First-principles data

Q: What does r²SCAN give for SrCaCuO2Cl2 [I4mm]?
A: The formation enthalpy is -2.4 eV/atom.

Experiment gives VRu (Pm-3m) at ambient pressure a volume of 13.37 Å³/atom (diffraction).
Task: estimate the BLYP result for B2 VRu (pressure: 16 GPa).
Answer: V/N 13 Å³/atom

Q: What does r²SCAN+rVV10 give for CsCeP2S6 [P2_1/c]?
A: The net spin moment is 0.1 Bohr magnetons per atom.

Task: estimate the r²SCAN+rVV10 result for BaLaCl5 [C2/c].
Answer: G 15.9 GPa, Young's modulus (Y) 42.2 GPa, Poisson's ratio σ 0.33, calculated density 3.97 g cm⁻³, bulk modulus B 40.5 GPa and Ranganathan–Ostoja-Starzewski anisotropy index 1.0